Ga5N4 (#166) / HSE06+D3(BJ) / volume: 10 Å³ per atom
MnTa4W (#123) / r2SCAN meta-GGA / volume-normalized absorption cross section of a small nanosphere in water (400–700 nm): 10 μm²/μm³ / volume-normalized absorption cross section of a small nanosphere in water (700–1350 nm): 4.5 μm²/μm³
CaCoP4O12 (C2/c) / r2SCAN+U / calculated smallest direct gap: 3.85 eV
Mn2V9 (#12) / r2SCAN meta-GGA / real relative permittivity (n² − k²) at 633 nm: 1.6 / imaginary part of the dielectric function at 633 nm: 31
Zr2CoSb (P21/m) / PET-OMat-S (machine-learned potential) / E_form: -0.6 eV/atom
GaSiY2 (#38) / r2SCAN meta-GGA / Y 4d projected DOS at the Fermi level (states/eV per Y atom): 0.49 / Ga 4s projected DOS at the Fermi level (states/eV per Ga atom): 0.008 / Ga 4p projected DOS at the Fermi level (states/eV per Ga atom): 0.18 / Si 3p projected DOS at the Fermi level (states/eV per Si atom): 0.095
CdI2-type germanium(II) iodide (#164), geometry optimized at the r²SCAN+rVV10 level / r2SCAN0 / calculated smallest direct gap: 3.42 eV; vs measured: band gap 2.59 eV (optical measurement)
C7H15N3O6 (#1) / r2SCAN+rVV10 / volume: 8 Å³ per atom; vs measured: volume 8.51 Å³/atom (105 K, diffraction)
LaPt2 (#63) / r2SCAN meta-GGA (remark: metallic, and in good metals electrons carry most of the heat) / ratio of bulk modulus to shear modulus: 3.65 / v_l: 3.60 km/s / transverse acoustic velocity: 1.61 km/s / mean sound velocity v_m: 1.82 km/s / Debye temperature T_D: 196 K / lower limit of lattice thermal conductivity: 0.50 W/(m·K); vs measured: LaPt2 (Fd-3m): Debye temperature 236 K
FeB2 (Pnma), at 600 K / r2SCAN meta-GGA / phonon thermal conductivity along the a axis: 21 W/(m·K) / lattice thermal conductivity along the b axis: 24 W/(m·K) / phonon thermal conductivity parallel to c: 21 W/(m·K)
BiC2SSc4 (#187) / r2SCAN meta-GGA / Bi 6p orbital occupancy per atom: 3.6 / occupied Bi 6p band centre relative to E_F: -3.17 eV / S 3p orbital occupancy per atom: 4.8 / occupied S 3p band centre relative to E_F: -4.34 eV
silicon(IV) sulfide (#140), using the SiSe2 cell parameters / TASK / electron effective mass m*: 0.93 m0
Ga2GeS (#122) / r2SCAN+rVV10 / bulk modulus: 67 GPa
Mg2P2Sr (#164) / PBEsol on HSE06 bands + spin-orbit coupling / isotropic average of the electron mobility at T = 300 K: 87.59 cm²/(V s) / mobility of electrons within the basal plane at T = 300 K: 115.5 cm²/(V s) / μ_e,∥c (300 K): 31.67 cm²/(V s) / hole mobility μ_h at 300 K (averaged over directions): 49.89 cm²/(V s) / 300 K ab-plane hole mobility μ_h: 53.24 cm²/(V s) / hole mobility along the c axis at 300 K: 43.20 cm²/(V s)
ordered Fe3Si0.5Ge0.5 (#115), 2:2 superlattice / DFT-LDA / volume: 11 Å³ per atom
SrAu3Sb2 (P-1) / r2SCAN+rVV10 / Au 5d orbital occupancy per atom: 9.7 / occupied Au 5d band centre relative to E_F: -4.88 eV / Sb 5s orbital occupancy per atom: 1.8 / occupied Sb 5s band centre relative to E_F: -9.92 eV / Sb 5p orbital occupancy per atom: 3.9 / occupied Sb 5p band centre relative to E_F: -3.56 eV